Calculated properties

compound, space group, system, experiment, functional, remark, result
MgPtSi₂, P2₁/m, -, -, r²SCAN, -, C44 65.4 GPa; C55 30.8 GPa; C66 21.4 GPa; C15 -0.5 GPa; C25 9.9 GPa; C35 15.2 GPa
Ba₄O₁₂Ti₃Zr, R3̄m, n-type conduction, -, HSE06 + SOC, -, maximum power factor divided by relaxation time at 600 K 13 ×10¹⁰ W/(m K² s); maximum power factor divided by relaxation time at 900 K 25 ×10¹⁰ W/(m K² s)
S₈TlV₅, Cm, -, -, r²SCAN, -, Curie temp. 247 K; T_MFA 535 K; paramagnetic Curie temperature θp 336 K; magnon bandwidth 274 meV; spin-wave stiffness 722 meV Å²; micromagnetic exchange stiffness 2.3 pJ/m
C₃Nb₅Ti, R3, -, -, r²SCAN, -, N(E) within ~0.4 eV of EF 0.547 states/eV per atom
IrLa₂Y, Pnma, -, -, r²SCAN, -, DOS at EF with SOC 0.87 per eV per atom; cohesive energy with SOC 5.07 eV per atom
Co₄CuInSe₈, F4̄3m, -, -, r²SCAN, -, formation energy relative to the convex hull 29 meV/atom; cohesive energy 3.63 eV per atom; ρ_calc 6.52 g/cm³
AgBiF₂Se, Cmcm, -, -, r²SCAN, -, closest Bi–F contact distance 2.35 angstrom; closest Ag–Se contact distance 2.45 angstrom
NaV2O5, Pmmn, -, -, r²SCAN+U, has imaginary modes, minimum phonon frequency (negative if imaginary) -501 cm⁻¹; phonon cut-off frequency ν_max 1058 cm⁻¹; frequency of the uppermost LO branch as q → 0 1056 cm⁻¹
bixbyite In2O3, Ia-3, -1.5% biaxial strain in the (111) plane, "unstrained In2O3 (Ia-3): optical gap 3.7 eV (roughly, the onset of strong absorption, above a weak onset, at an unstated temperature)", DFT-LDA, -, calculated direct band gap 1.034 eV
NbO₆ScYb₂, Fm3̄m, -, -, r²SCAN, -, electron occupation of the 5d subshell per ytterbium atom 0.7; occupied Yb 5d band centre relative to the VBM -5.69 eV; electron occupation of the 4f subshell per ytterbium atom 13.9; occupied Yb 4f band centre relative to the VBM -0.06 eV; electron occupation of the 3d subshell per scandium atom 1.3; occupied Sc 3d band centre relative to the VBM -6.05 eV
Cd₂Cs₃CuF₉, C2/m, -, -, HSE, -, magnitude of the largest Cu magnetic moment within atomic spheres 0.83 μB
In₃Pd₂, P3̄m1, "Mn on the Pd site (Mn_Pd), sublattice concentration 1/12", -, GGA-PBEsol, -, substitutional energy 1.87 eV